Simulation summary

Zn2TeS (P-4m2) was studied in DFT-PBEsol, where its direction-averaged CLTE at 300 K equals 7.922 ×10⁻⁶ K⁻¹, its Grüneisen constant γ at 300 K equals 0.882, its heat capacity C_p at 300 K equals 94.32 J/(mol K) and its S_298.15 equals 142.44 J/(mol K). Cd4TeSe3 (Cm) was studied in DFT-PBEsol, where its direction-averaged CLTE at 300 K equals 3.055 ×10⁻⁶ K⁻¹, its Grüneisen constant γ at 300 K equals 0.330, its heat capacity C_p at 300 K equals 193.36 J/(mol K) and its S_298.15 equals 357.52 J/(mol K). MgTi2CN2 (P-3m1) was studied in PBEsol, quasi-harmonic to first order, at constant pressure, with the electrons' part, if any, where its isobaric heat capacity C_p at 300 K (PBEsol) equals 109.8 J/(mol K). KTlO2 (R-3m) was studied in DFT-PBEsol, where its S_298.15 equals 114.04 J/(mol K). Ni5CuP (P4/mmm) (double counting: fixed, kelvin: 600) was studied in PBEsol+DMFT at 600 K with a fixed double counting, where its magnetic-ion share of the DMFT DOS at the gap edge where that share is smaller (0 if gapless or if a wide band sets the gap) equals 0.0 % and its electronic heat capacity coefficient by DMFT equals 16.1 mJ/(mol K²). Within PET-OMAD-S (machine-learned potential), C15 LaPt2 (Fd-3m) is found to have a frequency of the lowest Γ-point optical mode (negative values denote imaginary frequencies) of 48.00 cm-1, a direction-averaged CLTE at 300 K of 11.59 ×10⁻⁶ K⁻¹, a Grüneisen constant γ at 300 K of 2.432, a heat capacity C_p at 300 K of 75.12 J/(mol K) and a S_298.15 of 137.64 J/(mol K). Within r²SCAN+rVV10, harmonic, pyrite-type osmium ditelluride (OsTe2) (element: Te) is found to have an edge wavenumber ratio ν_high/ν_low for the first gap in the r2SCAN lattice vibration spectrum (1 in the absence of a gap) of 1, a r2SCAN-calculated energy of zero-point motion of 29.9 meV atom⁻¹, a lattice vibrational entropy (r2SCAN, T = 298 K) of 99.3 J/(mol K), a Te phonon band center from r2SCAN of 166 cm-1, a mean force constant of Te (r2SCAN) of 221 N/m and a square root of the one-axis MSD of tellurium atoms at 0 K calculated with the r²SCAN functional of 0.0298 angstrom. Li2Ti2CO2 (R-3m) was studied in PBEsol, harmonic, where its top-to-bottom frequency ratio of the lowest-lying gap in the PBEsol phonon spectrum (1 when there is no gap) equals 1.05, its PBEsol zero-point energy equals 79.6 meV atom⁻¹, its S_vib (298 K, PBEsol) equals 93.8 J/(mol K) and its constant-volume heat capacity at 298 K (PBEsol, harmonic approximation) equals 122.5 J/(mol K). Within r²SCAN, quasi-harmonic to first order, at constant pressure, wurtzite beryllium monoxide (BeO) is found to have a constant-pressure heat capacity C_p at 300 K computed with the r2SCAN functional of 25.6 J/(mol K). Experimentally, BeO (P63mc) has a heat capacity of 25.6 J/(mol K) (298.15 K, evaluated compilation). CuZr2S4 (Fd-3m) (element: Cu) was studied in PBEsol, harmonic, at constant volume, where its constant-volume heat capacity at 298 K (PBEsol, harmonic approximation) equals 157.5 J/(mol K). Within PBEsol, harmonic, ReAlGe (I4mm) (element: Ge) is found to have a top-to-bottom frequency ratio of the lowest-lying gap in the PBEsol phonon spectrum (1 when there is no gap) of 1.07, a PBEsol zero-point energy of 41.8 meV atom⁻¹, a S_vib (298 K, PBEsol) of 78.9 J/(mol K), a PBEsol germanium phonon band center of 203 cm-1, a mean force constant of Ge (PBEsol) of 192 N/m and a PBEsol rms displacement of Ge along one axis at 0 K of 0.0353 angstrom. Within r²SCAN+rVV10, harmonic, rhenium ditelluride (ReTe2) (P21/c) (element: Te) is found to have an edge wavenumber ratio ν_high/ν_low for the first gap in the r2SCAN lattice vibration spectrum (1 in the absence of a gap) of 1, a r2SCAN-calculated energy of zero-point motion of 29.5 meV atom⁻¹, a lattice vibrational entropy (r2SCAN, T = 298 K) of 101.1 J/(mol K), a Te phonon band center from r2SCAN of 160 cm-1, a mean force constant of Te (r2SCAN) of 209 N/m and a square root of the one-axis MSD of tellurium atoms at 0 K calculated with the r²SCAN functional of 0.0307 angstrom. MgCdTe2 (P-4m2) was studied in PET-OMAD-S (machine-learned potential), where its direction-averaged CLTE at 300 K equals 6.591 ×10⁻⁶ K⁻¹, its Grüneisen constant γ at 300 K equals 0.633, its heat capacity C_p at 300 K equals 96.12 J/(mol K) and its S_298.15 equals 175.88 J/(mol K). ilmenite-type ZnSiO3 (R-3) was studied in DFT-PBEsol, where its frequency of the lowest Γ-point optical mode (negative values denote imaginary frequencies) equals 142.9 cm-1, its direction-averaged CLTE at 300 K equals 7.503 ×10⁻⁶ K⁻¹, its linear thermal expansivity normal to the c-axis at 300 K equals 5.414 ×10⁻⁶ K⁻¹, its linear thermal expansion coefficient parallel to the c axis at 300 K equals 11.68 ×10⁻⁶ K⁻¹, its Grüneisen constant γ at 300 K equals 1.464 and its heat capacity C_p at 300 K equals 84.95 J/(mol K). When ZnSiO3 (phase not stated) is measured, the heat capacity is 84.762 J/(mol K) (298 K). Cd2V2O7 (P-31m) was studied in a learned potential, harmonic, at constant volume, on a structure that the potential relaxed and DFT didn't, where its constant-volume heat capacity C_V at 298 K (MLIP, harmonic approximation) equals 208 J/(mol K). Experimentally, Cd2V2O7 (C2/m) has a heat capacity of 223 J/(mol K) (320 K, differential scanning calorimetry). orthorhombic perovskite strontium hafnium oxide (SrHfO3) (Pnma) (element: Sr) was studied in PBEsol, harmonic, where its top-to-bottom frequency ratio of the lowest-lying gap in the PBEsol phonon spectrum (1 when there is no gap) equals 1.14, its PBEsol zero-point energy equals 54.5 meV atom⁻¹, its S_vib (298 K, PBEsol) equals 121.5 J/(mol K), its PBEsol strontium phonon band center equals 130 cm-1, its mean force constant of Sr (PBEsol) equals 105 N/m and its PBEsol rms displacement of Sr along one axis at 0 K equals 0.0414 angstrom. In experiments on it, the standard entropy is 113 J/(mol K) (298 K).